Computed values

Crystal; Symmetry; Theory; Result; experimental value
alpha-ZrW2O8; -; DFT (r2SCAN); "phonon entropy at 50 K 33 J/(mol K); phonon entropy at 100 K 86 J/(mol K); phonon entropy at 200 K 182 J/(mol K); phonon entropy at 298 K 257 J/(mol K); phonon entropy at 600 K 417 J/(mol K); phonon entropy at 1000 K 548 J/(mol K)"; standard entropy 257.9 J/(mol K) (298.15 K, integration of measured heat capacity)
Ba1 Bi1 Pt1; P-6m2; r2SCAN+rVV10; "energy above hull (E_hull) 10 meV atom⁻¹; cohesive energy (E_coh) 4.50 eV/atom; Fermi-level density of states 0.65 per eV per atom; band value of the electronic specific heat coefficient 4.59 mJ/(mol K²); theoretical density 9.75 g/cm3; heat of formation with spin-orbit effects included -0.813 eV/atom"; -